formula	unit cell volume (experimental)
Pb2CCl2O3 (P4/mbm, Z = 4, diffraction)	591.5 Å³, or 18.48 Å³ per atom
BPd3 (Pnma, 16 atoms per cell, polycrystal, 293 K, Guinier powder X-ray diffraction)	200.5 Å³, or 12.53 Å³ per atom
C8H6F3NO (P-1, Z = 2, 150 K, diffraction)	391.3 Å³, or 10.30 Å³ per atom
SrNiSn3 (I4mm, Z = 2, single crystal, single-crystal X-ray diffraction)	244.4 Å³, or 24.44 Å³ per atom
Ba(NiP2)2 (Immm, Z = 2, quoted from the structure determination of Keimes et al.)	247.8 Å³, or 17.70 Å³ per atom
K4MnCl6 (chlormanganokalite, R-3c, hexagonal axes, 66 atoms per cell)	1828 Å³, or 27.70 Å³ per atom
CuH9C6N2ClO4 (P-1, Z = 2, 296 K, diffraction)	459.9 Å³, or 10.00 Å³ per atom
KNa2 (C14, P63/mmc, 12 atoms per cell)	598.7 Å³, or 49.89 Å³ per atom
Zr2Co4P3 (P-62m, Z = 4, diffraction)	464.3 Å³, or 12.90 Å³ per atom